Computed values

CsBa2PuO5 in Immm was studied in DFT (r2SCAN), where its distance to the convex hull equals 0.0 meV atom⁻¹, its energy of cohesion equals 5.32 eV atom⁻¹, its ρ equals 6.75 g/cm³ and its formation energy per atom including spin-orbit coupling equals -2.884 eV atom⁻¹.

Within DFT (r2SCAN), TiPd2CuAu in P21/m is found to have an avg. Im ε_inter for λ from 800 to 2500 nm of 33.

Measurements on SrMg2Ga2N4 (tetragonal, I4/m) find a density of 4.77 g/cm³ (173 K, calculated from X-ray cell). Within DFT (r2SCAN), SrMg2Ga2N4 in P4/m is found to have a ρ of 4.78 g/cm³, an energy relative to competing phases of -31 meV atom⁻¹ and an energy of cohesion of 4.17 eV atom⁻¹.

As measured, unstrained SiN2 (Pa-3) has a = 4.437 Å. SiN2 in Pa-3 (-1% axial strain in the [111] direction) was studied in DFT (r2SCAN), where its cell parameter a equals 4.428 Å, its ρ equals 4.293 g/cm³, its average nearest-neighbor distance ⟨d_NN⟩ equals 1.608 Å, its shortest N nearest-neighbour distance equals 1.466 Å, its maximum first-shell N–neighbour separation r_max equals 1.470 Å and its mean strain normal to the load axis equals 0.087 %.